According to r2SCAN, CmHP4O12 [P-1] has a V/N of 13 Å3/atom.
At the r²SCAN+rVV10 level, RbPaSe2Cl [P21/m] shows a V/N of 34 Å3/atom.
At the PBEsol level, Ba6Co2Ge3Ni [Cm] shows a V/N of 34 Å3/atom.
At the r2SCAN level, O12Se3W [C2] (-2% uniaxial deformation along [001]) shows a V/N of 10 Å3/atom.
At the r2SCAN level, Ca2Ge4Ir3Rh [P-4m2] shows a V/N of 18 Å3/atom.
According to r2SCAN, quadruple perovskite Cu3Fe4LaO12 has a V/N of 10 Å3/atom. When it is measured, the volume is 10.21 Å³/atom (100 K, diffraction).
According to r²SCAN+U, HO4V2 [Pm] has a V/N of 9 Å3/atom.
According to r²SCANh, TlBiS2 [R-3m] has a V/N of 27 Å3/atom. In the lab, TlBiS2 (R-3m) shows a volume of 26.59 Å³/atom (295 K, diffraction).